Simulation summary

kesterite Ag2ZnGeS4 in I-4 was studied in r²SCANh, where its calculated direct gap E_g^dir equals 2.16 eV, its calculated E_g^SOC equals 2.15 eV, its density equals 4.66 g cm⁻³ and its energy relative to competing phases equals -20 meV/atom. As measured, Ag2ZnGeS4 (tetragonal) has a density of 4.6799 g/cm³ (calculated from X-ray cell). As measured, Ag2ZnGeS4 (tetragonal, I-42m) has a band gap of 2.5 eV.

ScAs₃S₆ in P2₁/m was studied in r²SCAN with spin–orbit coupling (remark: The undoped crystal's own electrons and holes change the coefficient by 10 μV/K or more up to 10¹⁸ per cm³ at 600 K and up to 10¹⁹ at 900 K, and the second set's often at heavier doping and lower temperature too. Those values, of which some even have their sign reversed, hang on the gap, and on giving electrons and holes the same relaxation time. r2SCAN usually makes a gap too narrow. HSE06 gives these bands a gap of 1.25 eV), where its intrinsic conductivity normalised by the scattering time τ along the axis of highest σ at 600 K equals 0.011 ×10¹⁸ per Ω m s, its intrinsic conductivity normalised by the scattering time τ along the axis of highest σ at 900 K equals 0.21 ×10¹⁸ per Ω m s, its second-largest principal value of intrinsic σ/τ at 600 K equals 0.0019 ×10¹⁸ per Ω m s, its second-largest principal value of intrinsic σ/τ at 900 K equals 0.031 ×10¹⁸ per Ω m s, its relaxation-time-normalized conductivity at 600 K (undoped, third-highest principal value) equals 0.0015 ×10¹⁸ per Ω m s and its relaxation-time-normalized conductivity at 900 K (undoped, third-highest principal value) equals 0.023 ×10¹⁸ per Ω m s.

Within PET-OMAD-S (machine-learned potential), BeHg3S4 in I-42m (remark: without LO-TO splitting) is found to have a highest-frequency Γ mode without LO–TO splitting of 502 1/cm.

Within r2SCAN meta-GGA, Co₂FeSc in R3̄m is found to have a volume dependence of the magnetic moment, ∂ln m/∂ln V of 0.75 and a bulk modulus under hydrostatic loading of 147 GPa.

Sn₂RbBr₅ in I4/mcm (on the r2SCAN+rVV10 structure) was studied in PBE0, where its calculated direct gap E_g^dir equals 3.93 eV. Measurements on Sn2RbBr5 (I4/mcm) find an optical gap of 3.2 eV (powder, optical spectroscopy).

Within r2SCAN meta-GGA, AuPd₆Mo in P4/mmm is found to have an atomic volume of 15.2 Å³/atom.

KAlB14 in Imma was studied in r2SCAN meta-GGA, where its formation energy equals -0.11 eV/atom.

Bi₃Sr₅O₁₂ in P1̄ was studied in r2SCAN meta-GGA, where its formation energy equals -2.15 eV/atom.

Within r2SCAN meta-GGA, CmSb₃O₉ in Cmcm is found to have a net magnetic moment of 0.00 μB per formula unit.

NiFe2Se4 in Cm was studied in r2SCAN meta-GGA, where its magnetization equals 0.16 T and its degree of spin polarisation at the Fermi energy equals 10 %.

Within r²SCAN+rVV10, K2PtP2 in Cmcm is found to have an atomic volume of 25.7 Å³/atom.

Within r²SCAN with spin–orbit coupling, CdBaSbF in P4/nmm (remark: The undoped crystal's own electrons and holes change the coefficient by 10 μV/K or more up to 10¹⁹ per cm³ at 600 K and up to 10¹⁹ at 900 K, and the second set's often at heavier doping and lower temperature too. Those values, of which some even have their sign reversed, hang on the gap, and on giving electrons and holes the same relaxation time. r2SCAN usually makes a gap too narrow. HSE06 gives these bands a gap of 0.65 eV) is found to have a S_a (undoped, 300 K) of -226 μV/K, a S_a (undoped, 600 K) of -159 μV/K, a S_a (undoped, 900 K) of -123 μV/K, a c-axis Seebeck coefficient α_c (undoped, T = 300 K) of -695 μV/K, a c-axis Seebeck coefficient α_c (undoped, T = 600 K) of -385 μV/K and a c-axis Seebeck coefficient α_c (undoped, T = 900 K) of -260 μV/K.